Task: estimate the DFT (PBE) result for LaPb$_{3}$ (space group Pm-3m) (pressurized to 4 GPa).
Answer: volume per atom 28.6 Å³/atom
In the lab, LaPb3 (Pm-3m) at ambient pressure shows a volume of 30.16 Å³/atom (diffraction).

Q: What does DFT (r2SCAN) give for CsBaI$_{3}$ (space group Pnma) (-0.75% axial strain in the [001] direction)?
A: The volume per atom is 50.6 Å³/atom.

Task: estimate the DFT (PBEsol) result for BaPbW$_{2}$O$_{8}$ (space group I-4).
Answer: volume per atom 15.6 Å³/atom

Task: estimate the DFT (PBE) result for CsCl-type RuSi (space group Pm-3m).
Answer: volume per atom 12.7 Å³/atom

Task: estimate the DFT (r2SCAN) result for Li$_{3}$Mn(CN$_{2}$)N (space group P4/nmm).
Answer: volume per atom 10.9 Å³/atom

Q: What does DFT (r2SCAN) give for Cd6In5 (space group P4/mmm)?
A: The volume per atom is 24.6 Å³/atom.

Q: What does DFT (r2SCAN) give for Li$_{7}$SrAg (space group P4/mmm)?
A: The volume per atom is 23.2 Å³/atom.

Task: estimate the DFT (PBE) result for B2 YZn (space group Pm-3m) (ε$_{biax}$ = -1% in the (001) plane).
Answer: volume per atom 22.2 Å³/atom
Experiment gives unstrained YZn (Pm-3m) a volume of 22.56 Å³/atom (diffraction).

Q: What does DFT (r2SCAN) give for Cu3VO4 (space group Cm)?
A: The volume per atom is 11.2 Å³/atom.

Task: estimate the DFT (r2SCAN) result for RuIr (space group P-6m2).
Answer: volume per atom 13.8 Å³/atom

Task: estimate the DFT (r2SCAN) result for NdMnNiGe$_{2}$ (space group Cccm).
Answer: volume per atom 17.7 Å³/atom

Task: estimate the r2SCAN+rVV10 result for Th$_{2}$Te$_{4}$O$_{11}$Cl$_{2}$ (space group P-1).
Answer: volume per atom 18.6 Å³/atom

Q: What does r2SCAN+U+rVV10 give for LiMnSi$_{2}$O$_{6}$ (space group C2/c)?
A: The volume per atom is 10.2 Å³/atom.

Q: What does rev-vdW-DF2 give for K2CuInCl6 (space group R3)?
A: The volume per atom is 26.5 Å³/atom.

Task: estimate the MACE-MPA-0 (machine-learned potential) result for Hf$_{2}$Ir (space group I4/mcm).
Answer: volume per atom 19.9 Å³/atom

Q: What does DFT (r2SCAN) give for Ba$_{2}$Sr$_{2}$Hg (space group I4/mmm)?
A: The volume per atom is 50.1 Å³/atom.

Task: estimate the r2SCAN+U result for KNaMg$_{2}$F$_{6}$ (space group Fm-3m).
Answer: volume per atom 12.2 Å³/atom

Q: What does DFT (r2SCAN) give for Li$_{2}$CuN (space group Pna2$_{1}$)?
A: The volume per atom is 10.1 Å³/atom.

Q: What does r2SCAN+rVV10 give for CsNa$_{2}$Br$_{3}$ (space group Immm)?
A: The volume per atom is 33.4 Å³/atom.

Task: estimate the DFT (r2SCAN) result for hcp Ag (space group P63/mmc) (+0.5% biaxial strain in the (0001) plane).
Answer: volume per atom 17.4 Å³/atom
In the lab, unstrained Ag (P63/mmc) shows a volume of 17.81 Å³/atom (diffraction).

Q: What does r2SCAN+U give for Sr$_{2}$CeO$_{4}$ (space group Pbam)?
A: The volume per atom is 16.4 Å³/atom.

Q: What does r2SCAN+rVV10 give for Ba$_{3}$Gd$_{2}$Th$_{5}$As$_{10}$ (space group P-3m1)?
A: The volume per atom is 29.1 Å³/atom.

Task: estimate the DFT (r2SCAN) result for Hg2In3GaSe8 (space group C2).
Answer: volume per atom 28.8 Å³/atom

Task: estimate the SevenNet-0 (machine-learned potential) result for W$_{3}$Mo$_{2}$ (space group I4/mmm).
Answer: volume per atom 16.1 Å³/atom

Task: estimate the DFT (r2SCAN) result for MnV2O6 (space group P42/mnm).
Answer: volume per atom 9.6 Å³/atom
Experiment gives MnV2O6 (C2/m) a volume of 11.39 Å³/atom (diffraction).

Task: estimate the DFT (r2SCAN) result for LiMoN$_{2}$ (space group P6$_{3}$/mmc).
Answer: volume per atom 9.5 Å³/atom

Task: estimate the DFT (PBEsol) result for TcMnIr$_{2}$ (space group Pmma).
Answer: volume per atom 13.3 Å³/atom

Task: estimate the DFT (PBE) result for L1₁-ordered PtCu.
Answer: volume per atom 14.0 Å³/atom

Task: estimate the r2SCAN+rVV10 result for SrPd$_{2}$Bi$_{2}$ (space group P4/nmm).
Answer: volume per atom 25.2 Å³/atom

Q: What does r2SCAN+rVV10 give for Na4AgBr5 (space group I4/mmm)?
A: The volume per atom is 25.0 Å³/atom.

Q: What does DFT (r2SCAN) give for SrLa$_{3}$Ga$_{4}$Al$_{2}$ (space group Amm2)?
A: The volume per atom is 26.7 Å³/atom.

Task: estimate the DFT (PBEsol) result for BV$_{2}$ (space group P-3m1).
Answer: volume per atom 11.1 Å³/atom